Computed values

r2SCAN+U run on PuCsBr6 [R-3m] finished: magnetization M = 0.00 Bohr magnetons per atom
AMSET without the carriers' screening of phonons (r2SCAN's bands fitted to HSE06's, with spin-orbit coupling) run on SiC [R-3m], temperature: 900, bands: hse06, carriers: holes, doping: 19 finished: p-type carrier mobility at 900 K computed with AMSET = 72 cm²/Vs, hole mobility μh at 900 K along the second-highest-mobility axis (AMSET) = 76 cm²/Vs, POP share of the total hole scattering rate at 900 K (pure crystal) = 84 %, inverse hole lifetime due to polar phonons in the impurity-free crystal at 900 K = 58.1 per ps, hole mobility at p = 10¹⁹ cm⁻³ and 900 K (AMSET) = 51 cm²/Vs, p-type conductivity at p = 10¹⁹ cm⁻³ and 900 K (AMSET) = 82 S/cm
r²SCAN run on Al6RhRu5 [Cmmm] finished: elastic constant C44 = 134 GPa, elastic constant C55 = 133 GPa, elastic constant C66 = 100 GPa
MACE-MPA-0 (machine-learned potential) run on CuMo7 [P4/mmm] finished: cell volume per atom = 15.4 Å³ per atom
r2SCAN+rVV10 run on Ti3Al(10-10) on a Ti(10-10) substrate finished: work per unit area to separate the interface into two free surfaces = 4.81 J/m2, shortest interfacial contact distance = 2.87 Å, Φ(film) − Φ(substrate) = -0.39 eV
HSE06 with spin–orbit coupling run on wurtzite ZnS [P63mc], hole transport finished: thermoelectric power at 600 K and a carrier density of 1e+21 cm⁻³ = 114 uV/K
GGA-PBEsol run on Al4MoNb3 [Pmm2] finished: ρ = 6.075 g cm⁻³, average nearest-neighbor distance = 2.720 Å
r2SCAN with HSE06 band edges run on largely disordered Sr3Nb gate electrode on a-HfSiO4, with 7 interfacial O atoms per nm² (remark: a learned potential made the glass; doubtful) finished: Schottky barrier Φp = 5.134 eV
r2SCAN+rVV10 with HSE06 band edges run on ordered CdSe0.2S0.8 [R3m], point defect S_{Cd}, site at 0 0 0.8, multiplicity 3, Wyckoff letter a (remark: further charges may be stable) finished: ZPL of the conduction-band-to-defect transition (initial charge state +1) = 1.33 eV, reorganization energy for electron capture by the q = +1 defect = 0.53 eV, mean energy of the phonons coupled to electron capture by a center of charge +1 = 21 meV, HR factor S, lower limit (e⁻ capture, charge state +1) = 25.7, classical electron capture barrier for charge state +1 = 0.30 eV, vertical emission energy for radiative electron capture by the +1 state = 0.80 eV
r2SCAN+U run on Sr2TiTaO6 [P-1] finished: effective electron mass at 3° to the [101] direction = 0.49 m_0, effective electron mass at 3° to the [10−1] direction = 0.61 m_0, effective electron mass along b* = 2.7 m_0
GGA-PBEsol run on Zr3Os3BP2 [P-62m], (20-21) surface finished: work function = 4.22 eV
r²SCAN run on InNaSi2O6 pyroxene finished: shear modulus = 56.8 GPa, E = 145 GPa, Poisson ratio (ν) = 0.28, ρ = 4.13 g cm⁻³, modulus of hydrostatic compression = 107 GPa, universal anisotropy factor AU = 0.55; vs expt.: density 4.13 g/cm³ (pyroxene, calculated from X-ray cell), bulk modulus 109 GPa (single crystal, single-crystal X-ray diffraction in a diamond anvil cell to 7.83 GPa)
r²SCAN run on GaNpO6H2 [P-1] finished: formation energy per atom = -1.96 eV per atom
r²SCAN run on Ni4ZrB [P6/mmm] finished: formation energy per atom = -0.44 eV per atom
r²SCAN run on MnPS [P21/c] finished: cell volume per atom = 14.9 Å³ per atom
HSE06 run on SnZnAsP [I212121], point defect Al_{Zn} finished: (+1/0) level relative to the valence band maximum = 1.14 eV, donor ionization energy (+1/0) = 0.00 eV